Computed values

Formula	Space group	System	Method	Result	measured
NiAgCu₂	P4/mmm, tetragonal	-	PBEsol	Debye temperature from elastic constants 340.3 K	-
LiRuZnSb	F-43m, cubic	-	r2SCAN+rVV10	net spin moment 0.00 μB per atom	-
Li₃PS₄	I-42m, tetragonal	-	r2SCAN	lowest zone-centre optic mode frequency (negative when imaginary) 104.1 cm⁻¹	-
zinc-blende BP	F-43m	-0.75% biaxial strain in the (110) plane	GW (G0W0@PBE)	calculated minimum direct band gap 4.246 eV	BP (F-43m): smallest direct gap 4.25 eV (film, photo- and electroreflectance)
Ba2HgWO6	R-3	-	r2SCAN	net spin moment 0.00 μB per atom	-
LuV2Ga4	I4/mmm	double counting: fixed, kelvin: 600	PBEsol+DMFT at 600 K with a fixed double counting, paramagnetic	DMFT gap in the paramagnetic phase 0.0 eV; effective mass enhancement from dynamical mean-field theory 1.4; Sommerfeld coefficient γ per formula unit from DMFT 12.2 mJ/(mol K²); maximum single-axis long-lived local moment of the paramagnetic phase from DMFT 0.4 Bohr magnetons; max. local √⟨m_z²⟩ (DMFT) 1.96 Bohr magnetons	-
Na₆HS₂F	Fm-3m, cubic	-	r2SCAN+rVV10	crystal density 2.22 g/cm³; signed distance to the hull of all other phases (positive above) 46 meV per atom; energy of cohesion 2.99 eV per atom	-
GaAlSi₂O₆	P1, triclinic	-	r2SCAN	volume 14.7 Å3/atom	-
ThNiSi₂	Cmcm, orthorhombic	-	r2SCAN	calculated band-gap energy 0.00 eV	-
KAcThTe₄S₂	I4mm, tetragonal	-	r2SCAN+rVV10	E_form -1.41 eV per atom	-
CeY₂O₄Cl₂	I4/mmm, tetragonal	-	r2SCAN	E_form -3.52 eV per atom	-
B2 TaRu	Pm-3m, cubic	-	r2SCAN	crystal density 14.84 g/cm³; energy of cohesion 7.46 eV per atom; DOS at the Fermi level 0.99 per eV per atom	TaRu (L1_0, P4/mmm): density 14.83 g/cm³